compound; space group; case; method; remark; result; measured
PtO2N2; R-3m; -; r²SCAN+rVV10; -; formation energy -0.35 eV/atom; -
KInCr2O8; No. 148; -; r²SCAN; -; net magnetization 0.00 μB per atom; -
ZrTi2CdIn2; No. 139; -; GGA-PBEsol; -; softest optical mode frequency at q = 0 (negative if unstable) 75.51 1/cm; -
Be2SnSiP4; No. 82; -; r²SCAN; -; "upper limit of the phonon spectrum 614 1/cm; zone-center wavenumber νLO of the highest longitudinal mode 614 1/cm; mean vibrational frequency 340 1/cm; Debye temp. (from avg. phonon frequency) 653 K; largest phonon band gap 49 1/cm; vibrational zero-point energy 63.3 meV atom⁻¹"; -
RbNdW2O8(001) surface; No. 15; top layer O, then O and O, from the bulk band edges; r²SCAN; 4f levels left out; surface ionisation energy 7.46 eV; -
ErAgSi; No. 189; free carriers (electrons); r²SCAN + SOC; The undoped crystal's own electrons and holes change the coefficient by 10 μV/K or more up to 10²⁰ per cm³ at 300 K, up to 10²¹ at 600 K and up to 10²¹ at 900 K, and the second set's often at heavier doping and lower temperature too. Those values hang on the overlap, and on giving electrons and holes the same relaxation time. r2SCAN can close a real gap. In the DFT code and without spin-orbit coupling, HSE06 gives these bands no gap; "Seebeck coefficient at 300 K and a carrier concentration of 1e+18 cm⁻³ -16 μV K⁻¹; Seebeck coefficient at 300 K and a carrier concentration of 1e+19 cm⁻³ -16 μV K⁻¹; Seebeck coefficient at 300 K and a carrier concentration of 1e+20 cm⁻³ -17 μV K⁻¹; Seebeck coefficient at 300 K and a carrier concentration of 1e+21 cm⁻³ -12 μV K⁻¹"; -
Sc2InSb; R-3m; -; GGA-PBEsol; -; "elastic tensor component C13 53.05 GPa; elastic tensor component C33 89.78 GPa; elastic tensor component C44 44.66 GPa; polycrystalline Poisson's ratio ν (Hill average) 0.330; vL (polycrystal) 4.120 km s⁻¹; transverse sound velocity vt of the polycrystalline aggregate 2.076 km s⁻¹"; -
BaNi2(PO4)2; R-3; (0001) surface, ending in half a plane of Ba over O, from the bulk band edges; r²SCAN+U; -; surface electron affinity (EA) 0.70 eV; -
CaNbGe3; No. 194; -; r²SCAN; -; "bare intraband plasma frequency ħω_p 3.20 eV; lowest bare plasma energy over all polarisations 2.85 eV; energy of the lowest-lying plasmon 15.78 eV; solar absorptance αs (opaque) 48 %; visible light transmittance of a 10 nm film 23 %; energy width ΔE of the hyperbolic window 0.00 eV"; -
CaLaHfB3N6; P-1; -; r²SCAN+rVV10; -; V/N 11.0 Å³ per atom; -
Sc2Co3Ga; No. 166; -0.5% uniaxial strain along [1-100]; optB88-vdW; -; mean density of states in a window of roughly ±0.2 eV centred on EF 1.186 states/eV per atom; -
Sr2PtAu3Al4; No. 115; -; r²SCAN; -; N(EF) with SOC 0.46 per eV per atom; -
Sr3Sc2Cu2O5Se2; No. 139; -; GGA-PBEsol; -; directionally averaged hole effective mass (harmonic mean) 0.782 m0; -
Zr5FeSn3; No. 193; -; r²SCAN; -; "average Bader charge of Zr 1.14 e; average Bader charge of Fe -1.08 e; average Bader charge of Sn -1.55 e"; -
magnesium telluride (MgTe); No. 59; -; r²SCAN+rVV10; -; "E_hull 75 meV atom⁻¹; atomization energy per atom 3.11 eV/atom; density 3.60 g/cm3; heat of formation with spin-orbit effects included -0.945 eV/atom"; "MgTe (P63mc): formation enthalpy = -208 kJ/mol, or -1.08 eV/atom (powder, tabulated experimental enthalpy); MgTe (phase not stated): cohesive energy = 2.86 eV per atom (heats of formation), density = 3.86 g/cm³ (hexagonal)"
Zn2PbSiAs4; No. 82; -; perturbation theory (r²SCAN); -; optical dielectric constant (AMSET input) 16.1; -
AgBiCr4O14; No. 79; positive charge carriers (holes); HSE06 + SOC; The holes are so heavy that they may hop rather than move in bands, which the calculation assumes; "Seebeck coefficient at 300 K and a carrier concentration of 1e+18 cm⁻³ 765 μV K⁻¹; Seebeck coefficient at 300 K and a carrier concentration of 1e+19 cm⁻³ 567 μV K⁻¹; Seebeck coefficient at 300 K and a carrier concentration of 1e+20 cm⁻³ 367 μV K⁻¹; Seebeck coefficient at 300 K and a carrier concentration of 1e+21 cm⁻³ 159 μV K⁻¹"; -
Rb2Pa(PO4)2; No. 147; -; r²SCAN; -; "Rb 4p electron count per atom (filled states) 6.0; occupied Rb 4p band center relative to the valence band maximum -12.16 eV; Pa 6d electron count per atom (filled states) 1.4; occupied Pa 6d band center relative to the valence band maximum -7.12 eV; Pa 5f electron count per atom (filled states) 1.8; occupied Pa 5f band center relative to the valence band maximum -2.16 eV"; -
MgMn2GeO6; No. 146; -; r²SCAN; -; largest local magnetic moment (spin contribution) 4.397 μB; -
In3Ga2; No. 15; -; r²SCAN; -; density 6.76 g/cm3; -
MgScGaHfO6; No. 146; no spin; r²SCAN; -; "density 6.24 g/cm3; atomization energy per atom 6.37 eV/atom"; -
Ra2CrF6; No. 64; -; r²SCAN+U shifted to the HSE06 gap; -; "RI at 589 nm (along a) 1.60; refractive index for 589 nm light polarised parallel to the b-axis 1.64; real part of the refractive index for E ∥ c at 589 nm 1.64"; -
Ti2Te3; No. 148; -; r²SCAN+rVV10; -; N(EF) with SOC 0.50 per eV per atom; -
MnNi4Ga3(0001) surface; No. 166; top layer half a plane of Ga, then Ni; r²SCAN; -; half the trace of the surface stress tensor (tensile positive) 1.8 N/m; -
Ta3MnRh4; No. 139; -; HSE12s; -; softest optical mode frequency at q = 0 (negative if unstable) 31.65 1/cm; -
KMgSb; No. 129; -; r²SCAN+rVV10; -; theoretical direct gap Eg^dir 1.73 eV; -
benitoite-type BaSnSi3O9; -; -; r²SCAN; -; "electron effective mass mn* (density of states) 0.52 m0; effective conduction band density of states (300 K) 9.4e+18 per cm³; gap to the next-higher conduction band 1.45 eV; hole effective mass 3.4 m0; density of states effective mass of holes 7.6 m0; 300 K effective density of valence-band states NV 5.3e+20 per cm³"; -
AlAsO4; Cmmm; -; r²SCAN; -; "F_vib(50 K) 91 meV atom⁻¹; F_vib(100 K) 91 meV atom⁻¹; F_vib(200 K) 87 meV atom⁻¹; F_vib(298 K) 78 meV atom⁻¹; F_vib(600 K) 19 meV atom⁻¹; F_vib(1000 K) -111 meV atom⁻¹"; -
TlGdSe2; R-3m; -; r²SCAN+rVV10; -; magnitude of ms(Gd) with SOC 6.96 μB; -
CoVO4; No. 12; -; r²SCAN+U; -; "Co 3d electron count per atom (filled states) 7.1; occupied Co 3d band center relative to the valence band maximum -2.28 eV; V 3d electron count per atom (filled states) 2.9; occupied V 3d band center relative to the valence band maximum -3.79 eV; O 2p electron count per atom (filled states) 4.8; occupied O 2p band center relative to the valence band maximum -3.23 eV"; -
calcium diiodide (CaI2); No. 166; atomically thin sheet, 2 layers; PET-OMat-S+D3(BJ) (machine-learned potential); -; cleavage energy 0.19 J/m2; -
HgMg5S4Te2; No. 146; -; GGA-PBEsol; -; formation energy -0.99 eV/atom; -